C12H12ClNO3 (P-1); r2SCAN+rVV10 shifted to the HSE06 gap; long-wavelength refractive index: 1.80; optical dielectric constant: 3.26; RI at 589 nm: 1.88; double refraction at long wavelengths: 0.511; Δn(589 nm): 0.640; Abbe number: 12
C3H8N4O2 (P21/c); r2SCAN+rVV10; shear modulus of elasticity: 6.3 GPa; Young's modulus (Y): 16.6 GPa; transverse contraction ratio: 0.31; mass density: 1.55 g/cm3; K: 13.8 GPa; A^U: 3.1
MoDyO4Cl(001) slab (C2/m), Cl termination above Dy, 2 O, O and Mo, from the bulk band edges; DFT (r2SCAN) (remark: 4f levels left out); valence band maximum below the vacuum level: 8.96 eV
PtRh2Ti3 (P4/mmm); DFT (r2SCAN); shortest Ti–Rh distance: 2.63 Å; shortest Ti–Pt distance: 2.79 Å
ZnRu2Mg (P4mm); DFT (r2SCAN); mean net atomic charge of Mg from Bader analysis: 1.56 e; mean net atomic charge of Ru from Bader analysis: -0.63 e; mean net atomic charge of Zn from Bader analysis: -0.30 e
SrS3(010) slab (Aea2), 12.1-Å-thick slab; hybrid DFT (HSE06); nearest-neighbor distance averaged over all atoms: 2.296 Å; film thickness t from the outermost nuclear positions: 10.82 Å; minimum interatomic distance: 2.063 Å
Y3SbSe2 (P-3m1); r2SCAN+rVV10; reflectance at 450 nm: 25 %; reflectance at 550 nm: 25 %; reflectance at 633 nm: 25 %; reflectance at 650 nm: 25 %
cubic Pd(110)/orthorhombic LaYO3(100) interface; r2SCAN+rVV10 with HSE06 band edges (remark: this method failed a lab check: a barrier's change between two metals on one substrate); Schottky barrier height for electrons: 3.64 eV; Schottky barrier height for holes: 2.72 eV
Cs2CaH4 (I4/mmm), at 300 K; DFT (r2SCAN); frequency at 50% cumulative lattice thermal conductivity: 36 cm^-1; frequency at 90% cumulative lattice thermal conductivity: 160 cm^-1
C30H30Dy2N2O16 (P-1); r2SCAN+rVV10; ΔE_f: -0.66 eV per atom
half-Heusler PtGdSb(111) slab, Gd termination above Pt, from the bulk band edges; DFT (r2SCAN); surface EA: 2.31 eV
amorphous antimony-tellurium-selenium (33 at.% Sb, 52 at.% Te and 15 at.% Se); r2SCAN+rVV10 (remark: a learned potential made the glass); ρ: 5.726 g/cm3; Young's modulus (Y): 19.645 GPa; mean coordination number: 2.630; mean bond distance: 2.837 Å; formation energy: -0.026 eV per atom
InVO4 (I41/amd); DFT (r2SCAN); low-frequency dielectric constant: 20.2
InAg4Ba2Ge3 (P-4m2); DFT (r2SCAN); DOS at the Fermi level: 0.46 per eV per atom
Rb3HCl2, (11-20) film, thickness ≈ 9 Å, indexed as {110} in the underlying cubic cell, Cs substituted for the outermost Rb; DFT-PBEsol; separation of the outermost nuclei along the surface normal: 7.297 Å; nearest-neighbor distance between a substituted site and the rest of the film: 3.301 Å
CsKSiTeS2 (C2/m); r2SCAN+rVV10; magnitude of the K quadrupole coupling constant: 2.01 MHz; highest K NQR frequency: 1.06 MHz; EFG tensor eigenvalue V_zz for Si: -3.08 ×10²¹ V/m²; EFG asymmetry (Si): 0.82; EFG tensor eigenvalue V_zz for Te: 52.3 ×10²¹ V/m²; EFG asymmetry (Te): 0.13
RhBiTe (P213); DFT (r2SCAN); EFG tensor eigenvalue V_zz for Te: 4.40 ×10²¹ V/m²; EFG asymmetry (Te): 0.00
TcZn2CaN4 (Pmn21); DFT (r2SCAN); ΔE to next VB (same spin): 0.00 eV
Bi2CaSr (P4/mmm); r2SCAN+rVV10; EFG tensor eigenvalue V_zz for Sr: -2.46 ×10²¹ V/m²; EFG asymmetry (Sr): 0.00; magnitude of the Sr quadrupole coupling constant: 18.1 MHz; highest Sr NQR frequency: 3.02 MHz; EFG tensor eigenvalue V_zz for Ca: -0.83 ×10²¹ V/m²; EFG asymmetry (Ca): 0.00
NbTaZnO6 (P21212); DFT (r2SCAN); K/μ: 2.30; speed of longitudinal sound waves: 6.03 km/s; transverse wave speed c_T: 3.17 km/s; average sound velocity: 3.54 km/s; Debye temperature: 469 K; minimum lattice contribution to the thermal conductivity: 1.4 W/mK
post-perovskite PtCaO3, +2.25% [100]/[010] shear strain; DFT-PBEsol; computed band gap E_g: 1.17 eV
Al2Se4O11 (Pc), T = 600 K; DFT (r2SCAN); median free path of the heat carriers: 29 nm; median group velocity v_g of the heat carriers: 2.8 km/s; median phonon scattering time for heat-carrying modes: 8.0 ps
SnIrTiLi (F-43m); DFT (r2SCAN); reciprocal of the direction-averaged inverse hole effective mass: 0.772 mₑ; G_VRH: 73.82 GPa; VRH Young's modulus: 191.3 GPa; single-crystal elastic constant C11: 218.4 GPa; single-crystal elastic constant C12: 124.6 GPa
InBa3S4Cl (I4/mcm), T = 300 K; r2SCAN+rVV10; κ_L: 0.71 W/mK; k_L (no isotope scattering): 0.71 W/mK; lattice thermal conductivity of a polycrystal with 100 nm grains: 0.61 W/mK; lattice thermal diffusivity α_L: 0.50 mm²/s; isochoric volumetric heat capacity: 1.41 MJ/(m³ K); heat-capacity-weighted anharmonic linewidth-to-frequency ratio in percent: 7.9
AuBa (Pnma), +1.5% [010] uniaxial strain; DFT-PBEsol; density of electronic states g(E) within roughly 0.2 eV on either side of the Fermi level: 0.620 states/eV per atom; strain energy: 0.499 meV per atom; uniaxial normal stress (compression negative): 0.357 GPa
beta-PbO; GW (G₀W₀@r2SCAN); computed smallest direct band-gap energy E_g,dir: 3.52 eV; quasiparticle residue at the top of the valence band: 0.75; spectral weight of the quasiparticle peak at the CBM: 0.81; computed E_g^SOC: 3.08 eV; computed min. direct gap (incl. SOC): 3.42 eV; vs measured: band gap = 2.8 eV (massicot (β), approximate value); PbO (P4/nmm): smallest direct gap = 2.84 eV (300 K, optical absorption)
Sc8GeP3Te4 (R-3m); DFT (r2SCAN); per-atom electron population of the occupied Sc(3d) states: 1.8; occupied Sc 3d band centre relative to E_F: -2.84 eV; per-atom electron population of the occupied Ge(4s) states: 1.4; occupied Ge 4s band centre relative to E_F: -8.72 eV; per-atom electron population of the occupied Ge(4p) states: 3.4; occupied Ge 4p band centre relative to E_F: -2.18 eV
Ni2Ti3(110) slab (P4/mmm), 8.4-Å-thick slab; DFT-PBEsol; density of electronic states g(E) within roughly 0.2 eV on either side of the Fermi level: 1.124 states/eV per atom
Pb6S5Se (C2/m); DFT (r2SCAN); computed band gap E_g: 0.68 eV
Au2Mg3Sr (P6/mmm); DFT (r2SCAN); DOS at the Fermi level: 0.44 per eV per atom
CdLaPTe (R-3m); vdW-DF; V/N: 33.0 Å^3/atom
trigonal IrGe4(10-11) grown on cubic ThN(111); r2SCAN+rVV10; interface separation energy: 3.25 J/m²; shortest nearest-neighbor distance across the interface: 2.88 Å; work function difference (IrGe4 minus ThN): 0.877 eV